{"compound": "Ni0.917Cu0.083Nb2O6", "space_group": "#60", "system": "random substitutional alloy", "method": "DFT-HSE06", "calculated band gap [eV]": 3.50}
{"compound": "orthorhombic Rh3SrGe2", "space_group": "#74", "method": "DFT-r2SCAN", "permittivity at 633 nm (ε1)": -1.2, "permittivity at 633 nm (ε2)": 19}
{"compound": "trigonal TiNpNaO6", "space_group": "#163", "method": "DFT-HSE06", "calculated band gap [eV]": 3.05}
{"compound": "tetragonal Al2HfSc9", "space_group": "#123", "method": "DFT-r2SCAN", "mean Bader basin volume (Sc) [Å³]": 16.7, "mean Bader basin volume (Hf) [Å³]": 44.2, "mean Bader basin volume (Al) [Å³]": 37.0}
{"compound": "Zn2NCl", "space_group": "Pna21", "method": "DFT-r2SCAN", "formation energy [eV per atom]": -0.65}
{"compound": "monoclinic As2Se3", "system": "Se_As defect, site 4e at 0.37 0.2 0.76", "method": "DFT-HSE06", "transition level above valence band (+1/0) [eV]": 0.93, "transition level below conduction band (+1/0) [eV]": 1.14, "transition level above valence band (0/-1) [eV]": 1.01, "transition level below conduction band (0/-1) [eV]": 1.06}
{"compound": "orthorhombic FeWP", "space_group": "#62", "method": "DFT-r2SCAN", "states at the Fermi level per eV per atom of its element (W 5d)": 0.72, "states at the Fermi level per eV per atom of its element (Fe 3d)": 0.47, "states at the Fermi level per eV per atom of its element (P 3p)": 0.044}
{"compound": "BaCu4As2", "space_group": "R-3m", "system": "(10-11) surface", "method": "DFT-r2SCAN", "surface energy [J/m²]": 0.69}
{"compound": "YMnO3", "space_group": "P21/m", "method": "r²SCAN+U", "bulk over shear modulus": 1.76, "longitudinal sound speed [km/s]": 6.64, "transverse sound speed [km/s]": 3.78, "mean sound speed [km/s]": 4.20, "Debye temperature [K]": 536, "minimum lattice thermal conductivity [W/(m K)]": 1.5}
{"compound": "trigonal Rb3Sb2Br9", "space_group": "#164", "method": "rVV10", "calculated least direct gap [eV]": 1.75, "measured": "optical gap = 2.48 eV (at an unstated temperature)"}
{"compound": "orthorhombic ordered Ga0.2Al0.8P(100) slab", "space_group": "#44", "system": "top layer GaAl4P5, then GaAl4P5", "method": "DFT-r2SCAN", "calculated gap at face [eV]": 1.48}
{"compound": "GeO", "space_group": "Pca21", "system": "F on O's site", "method": "DFT-HSE06", "remark": "further charges may be stable", "transition level above valence band (+1/-1) [eV]": 1.63, "transition level below conduction band (+1/-1) [eV]": 1.08}